{"formula": "HfTiNb2Si4", "sg": "Pmmm", "xc": "r2SCAN+SOC", "volume per atom [A^3/atom]": 16}
{"formula": "In2Al3N3P2", "sg": "R3m", "xc": "optPBE-vdW", "volume per atom [A^3/atom]": 16}
{"formula": "Ca3LaSb3", "sg": "R3c", "xc": "r2SCAN+rVV10", "volume per atom [A^3/atom]": 31}
{"formula": "K2TiH6", "sg": "P-62m", "xc": "PET-OMat-S+D3(BJ) (machine-learned potential)", "volume per atom [A^3/atom]": 11}
{"formula": "Pd4LiAg2", "sg": "Immm", "xc": "PBEsol", "volume per atom [A^3/atom]": 15}
{"formula": "tantalum tetratelluride (TaTe4)", "sg": "P4/mcc", "xc": "r2SCAN", "volume per atom [A^3/atom]": 30, "measured": "TaTe4 (P4cc): volume 28.89 Å³/atom (diffraction)"}
{"formula": "AuCoS2", "sg": "P2/c", "xc": "r2SCAN", "volume per atom [A^3/atom]": 17}
{"formula": "SrAuSn2Si", "sg": "I4mm", "xc": "HSE06", "volume per atom [A^3/atom]": 25}